DFT results

Ba2AuGa4Al3 [P-4m2] | r2SCAN | convex hull distance ΔE_hull: 62 meV per atom | cohesive energy per atom: 3.42 eV/atom | electronic density of states at the Fermi level N(EF): 0.34 per eV per atom | unenhanced Sommerfeld coefficient γ: 8.0 mJ/(mol K²) | theoretical density: 6.09 g/cm3 | formation energy E_f calculated with spin–orbit coupling (SOC): -0.462 eV/atom
cubic Laves phase YCo2 [Fd-3m] | PBEsol+DMFT | electronic specific-heat coefficient γ: 11.787 mJ/(mol K²) [experimental value: Sommerfeld coefficient 36.3 mJ/(mol K²)]
rhombohedral copper scandium oxide (CuScO2) | r2SCAN | constant-volume heat capacity (Cv, 50 K): 16.0 J/(mol K) | constant-volume heat capacity (Cv, 100 K): 34.4 J/(mol K) | constant-volume heat capacity (Cv, 200 K): 62.8 J/(mol K) | constant-volume heat capacity (Cv, 298 K): 78.0 J/(mol K) | constant-volume heat capacity (Cv, 600 K): 93.2 J/(mol K) | constant-volume heat capacity (Cv, 1000 K): 97.2 J/(mol K)
MgMoN2 [P63/mmc], at 3 GPa | PET-OMAD-S (machine-learned potential) | lowest zone-center optical phonon frequency (negative if imaginary): 126.8 cm⁻¹ | average linear thermal expansion coefficient at 300 K: 5.365 ppm/°C | CTE perpendicular to c at 300 K: 4.364 ppm/°C | CTE ∥ c at 300 K: 7.367 ppm/°C | mode-averaged Grüneisen parameter at T = 300 K: 1.471 | isobaric heat capacity at 300 K: 66.64 J/(mol K)
orthorhombic Th3NbN6 [Cmc2_1, #36] | r2SCAN | convex hull distance ΔE_hull: 69 meV per atom | cohesive energy per atom: 6.89 eV/atom | electronic density of states at the Fermi level N(EF): 0.46 per eV per atom | unenhanced Sommerfeld coefficient γ: 10.8 mJ/(mol K²) | theoretical density: 8.95 g/cm3 | formation energy E_f calculated with spin–orbit coupling (SOC): -1.595 eV/atom
trigonal Cr6N [P-31m, #162] | PBEsol+DMFT | electronic specific-heat coefficient γ: 26.068 mJ/(mol K²)
trigonal Zr3NbAl2C2 [P3m1, #156], biaxially strained by -1% in the (0001) plane | PBEsol+DMFT | electronic specific-heat coefficient γ: 5.896 mJ/(mol K²)
monoclinic SrIn2I8 [C2/m, #12] | r2SCAN+rVV10, harmonic | upper-to-lower edge frequency ratio of the lowest phonon band gap (r2SCAN, 1 if no gap): 1.23 | r2SCAN ZPE: 15.2 meV per atom | lattice vibrational entropy (r2SCAN, T = 298 K): 608 J/(mol K)
triclinic potassium tetraamidozincate (K2Zn(NH2)4) [P-1, #2] | r2SCAN | constant-volume heat capacity (Cv, 50 K): 51 J/(mol K) | constant-volume heat capacity (Cv, 100 K): 108 J/(mol K) | constant-volume heat capacity (Cv, 200 K): 177 J/(mol K) | constant-volume heat capacity (Cv, 298 K): 216 J/(mol K) | constant-volume heat capacity (Cv, 600 K): 268 J/(mol K) | constant-volume heat capacity (Cv, 1000 K): 302 J/(mol K)
monoclinic Ba8PdGa2 [C2/m, #12] | r2SCAN | convex hull distance ΔE_hull: 43 meV per atom | cohesive energy per atom: 2.64 eV/atom | electronic density of states at the Fermi level N(EF): 0.60 per eV per atom | unenhanced Sommerfeld coefficient γ: 15.5 mJ/(mol K²) | theoretical density: 4.76 g/cm3
tetragonal CaMnRhP2 [I-4m2, #119] | PBEsol+DMFT | electronic specific-heat coefficient γ: 6.270 mJ/(mol K²)
rhombohedral Rb2PaTe3O12 [R-3m, #166] | r2SCAN | convex hull distance ΔE_hull: 0.0 meV per atom | cohesive energy per atom: 4.52 eV/atom | electronic density of states at the Fermi level N(EF): 0.08 per eV per atom | unenhanced Sommerfeld coefficient γ: 3.4 mJ/(mol K²) | theoretical density: 5.45 g/cm3 | formation energy E_f calculated with spin–orbit coupling (SOC): -1.801 eV/atom
monoclinic CsErP2O7 [P2_1/c, #14] | r2SCAN | vibrational entropy S_vib at T = 50 K: 33 J/(mol K) | vibrational entropy S_vib at T = 100 K: 84 J/(mol K) | vibrational entropy S_vib at T = 200 K: 168 J/(mol K) | vibrational entropy S_vib at T = 298 K: 235 J/(mol K) | vibrational entropy S_vib at T = 600 K: 386 J/(mol K) | vibrational entropy S_vib at T = 1000 K: 514 J/(mol K)
tetragonal Ta2NbRu3 [P4/mmm, #123] | r2SCAN | convex hull distance ΔE_hull: 46 meV per atom | cohesive energy per atom: 7.22 eV/atom | electronic density of states at the Fermi level N(EF): 0.57 per eV per atom | unenhanced Sommerfeld coefficient γ: 8.04 mJ/(mol K²) | theoretical density: 13.19 g/cm3 | formation energy E_f calculated with spin–orbit coupling (SOC): -0.353 eV/atom
tetragonal Y2CuZn [P4/mmm, #123] | r2SCAN | convex hull distance ΔE_hull: 20 meV per atom | cohesive energy per atom: 3.70 eV/atom | electronic density of states at the Fermi level N(EF): 0.62 per eV per atom | unenhanced Sommerfeld coefficient γ: 5.88 mJ/(mol K²) | theoretical density: 5.87 g/cm3
monoclinic Fe2Pt8Au [C2/m, #12] | r2SCAN | convex hull distance ΔE_hull: 57 meV per atom | cohesive energy per atom: 5.47 eV/atom | electronic density of states at the Fermi level N(EF): 0.67 per eV per atom | unenhanced Sommerfeld coefficient γ: 17.4 mJ/(mol K²) | theoretical density: 18.71 g/cm3 | formation energy E_f calculated with spin–orbit coupling (SOC): -0.160 eV/atom
cotunnite (lead chloride) (PbCl2) | r2SCAN+rVV10 | vibrational entropy S_vib at T = 50 K: 25.5 J/(mol K) | vibrational entropy S_vib at T = 100 K: 58.2 J/(mol K) | vibrational entropy S_vib at T = 200 K: 102.9 J/(mol K) | vibrational entropy S_vib at T = 298 K: 131.4 J/(mol K) | vibrational entropy S_vib at T = 600 K: 182.7 J/(mol K) | vibrational entropy S_vib at T = 1000 K: 220.8 J/(mol K) [experimental value: standard entropy 32.6 cal/(mol K) (single crystal, 298 K)]
cubic Ba2ScRuO6 [Fm-3m, #225] | r2SCAN | constant-volume heat capacity (Cv, 50 K): 34 J/(mol K) | constant-volume heat capacity (Cv, 100 K): 91 J/(mol K) | constant-volume heat capacity (Cv, 200 K): 167 J/(mol K) | constant-volume heat capacity (Cv, 298 K): 203 J/(mol K) | constant-volume heat capacity (Cv, 600 K): 235 J/(mol K) | constant-volume heat capacity (Cv, 1000 K): 244 J/(mol K)
tetragonal CeOsSi [P4/nmm, #129] | r2SCAN | constant-volume heat capacity (Cv, 50 K): 23.7 J/(mol K) | constant-volume heat capacity (Cv, 100 K): 44.7 J/(mol K) | constant-volume heat capacity (Cv, 200 K): 62.7 J/(mol K) | constant-volume heat capacity (Cv, 298 K): 68.7 J/(mol K) | constant-volume heat capacity (Cv, 600 K): 73.2 J/(mol K) | constant-volume heat capacity (Cv, 1000 K): 74.1 J/(mol K)
Er2Fe3Si5 [P4/mnc] | r2SCAN | convex hull distance ΔE_hull: 0.0 meV per atom | electronic density of states at the Fermi level N(EF): 0.31 per eV per atom | unenhanced Sommerfeld coefficient γ: 7.4 mJ/(mol K²) | theoretical density: 7.45 g/cm3 | total magnetic moment without the 4f contribution: 0.00 μB per formula unit
monoclinic AgZnF4 [P2_1/c, #14] | r2SCAN | constant-volume heat capacity (Cv, 50 K): 32.4 J/(mol K) | constant-volume heat capacity (Cv, 100 K): 74.4 J/(mol K) | constant-volume heat capacity (Cv, 200 K): 116.4 J/(mol K) | constant-volume heat capacity (Cv, 298 K): 132.0 J/(mol K) | constant-volume heat capacity (Cv, 600 K): 144.6 J/(mol K) | constant-volume heat capacity (Cv, 1000 K): 147.6 J/(mol K)
orthorhombic La2Pt6AlSi [Pmmn, #59] | r2SCAN | convex hull distance ΔE_hull: 46 meV per atom | cohesive energy per atom: 6.14 eV/atom | electronic density of states at the Fermi level N(EF): 0.47 per eV per atom | unenhanced Sommerfeld coefficient γ: 11.0 mJ/(mol K²) | theoretical density: 12.55 g/cm3 | formation energy E_f calculated with spin–orbit coupling (SOC): -1.085 eV/atom
Zr6TiBi2 [P-62m] | r2SCAN | convex hull distance ΔE_hull: 0.0 meV per atom | cohesive energy per atom: 5.11 eV/atom | electronic density of states at the Fermi level N(EF): 0.51 per eV per atom | unenhanced Sommerfeld coefficient γ: 10.89 mJ/(mol K²) | theoretical density: 8.05 g/cm3 | formation energy E_f calculated with spin–orbit coupling (SOC): -0.269 eV/atom
hexagonal VAl5 [P6_322, #182] | PBEsol+DMFT | electronic specific-heat coefficient γ: 16.950 mJ/(mol K²)